DFT results

r²SCAN predicts that TaV2CAs (#63) has a net magnetic moment of 0.00 μB per atom.
r²SCAN+rVV10 predicts that lithium aluminum nitride (Li$_3$AlN$_2$) (I$\bar{4}$2d) has a volume of 8.7 Å³ per atom. Experiment gives Li3AlN2 (Ia-3) a volume of 8.87 Å³/atom (diffraction).
r²SCAN+rVV10 predicts that lanthanum oxide hydroxide (LaO(OH)) (Pnma) has a volume of 13.1 Å³ per atom.
r²SCAN+rVV10 predicts that As$_2$CdNa$_2$Sr (Pmc2$_1$) has a bulk modulus of 40 GPa.
LAK predicts that B1 strontium sulphide (-0.5% uniaxial strain along [001]) has a calculated band gap of 3.14 eV. Measurements on unstrained SrS (Fm-3m) find a band gap of 4.1 eV.
PBEsol, Reuss's bound at 300 K predicts that B$_6$LaTcV (Imm2) has a Reuss bulk modulus at 300 K by PBEsol of 227 GPa.
PBE0 gives SrHfO3 (R-3c) a calculated least direct gap of 6.54 eV, a density of 7.61 g/cm³ and an energy above competing phases of 5 meV/atom. As measured, SrHfO3 (Pnma) has a band gap of 6.1 eV (film, spectroscopic ellipsometry). As measured, SrHfO3 (orthorhombic perovskite, Pnma) has a density of 7.6 g/cm³.
HSE06@PBE predicts that wurtzite beryllia (P6$_3$mc) (-1.5% biaxial strain in the (0001) plane, other dimensions held) has a calculated smallest direct gap of 9.848 eV. As measured, unstrained BeO (wurtzite, P63mc) has a band gap of 10.6 eV.
HSE06 gives Na(HF)2F·H2O (P-1) a calculated band gap of 8.01 eV.
PBEsol gives Ir$_2$RhSe$_2$Te$_4$ (C2/m) a formation energy of -0.37 eV per atom.
the Bethe-Salpeter equation (on r²SCAN's bands) predicts that silver(I) nitrate (AgNO$_3$) (R3c) has a binding energy of the lowest singlet exciton by the Bethe-Salpeter equation of 1.501 eV, a separation of the first bright exciton from the lowest singlet of 474 meV, a total oscillator strength of the first bright exciton of 0.14 per nm³, a best-polarised oscillator strength of the first bright exciton of 0.2 per nm³ and a height of the lowest singlet exciton above the lowest triplet of 326.3 meV.
PBEsol predicts that antiperovskite CCdNi$_3$ (on the lattice of Ni3CdN) has a calculated band gap of 0.00 eV. In the lab, unstrained CCdNi3 (cubic anti-perovskite, Pm-3m) shows a band gap of 0 eV (a metal, no gap).
HSE06 predicts that SrGeTeO6 (P312) has a calculated band gap of 5.25 eV.
r²SCAN predicts that B$_2$CaRh$_2$ (Fddd) has a width of the hyperbolic range of photon energy of 0.00 eV, a chroma C* of 5, a lightness L* of 76, a redness a* of -4, a yellowness b* of 3 and a least plasma energy over polarisations of 1.93 eV.
PET-OMAD-S (machine-learned potential) predicts that HgO$_6$Sn$_2$Zn (R3) (-1.2% biaxial strain in the (0001) plane) has a volume of 12.2 Å³ per atom.
r²SCAN gives PtYZn (Pnma) a formation energy of -1.04 eV per atom.